DFT results

crystal, symmetry, case, theory, result, expt.
monoclinic zirconium trisulfide (ZrS3), "P2_1/m, No. 11", -, SCAN+rVV10, m_h* (harmonic average over directions) 0.697 m_0, "hole mass = 0.49 m_e (along a, nano-ARPES)"
orthorhombic Th2B2C3, "Pnnm, No. 58", -, r²SCAN, resistivity–mean free path product along the worst axis 124 ×10⁻¹⁶ Ω m², -
cubic HfTiTa4, "F-43m, No. 216", -, PBEsol, D(E) averaged from about 0.2 eV below to about 0.2 eV above E_F 2.232 states/eV per atom; C11 159.8 GPa; C12 164.9 GPa; C44 27.25 GPa; intraband plasma frequency ω_p (isotropic average) 4.176 eV; directionally averaged resistivity–mean free path product 7.107 10⁻¹⁶ Ω m², -
monoclinic Ba2GaSnP, "P2_1/m, No. 11", for T = 300 K, r2SCAN+rVV10, "median phonon group velocity (heat-carrying modes, κ_max direction) 1.3 km/s; κ-weighted median phonon lifetime for transport along the most conductive direction 14 ps", -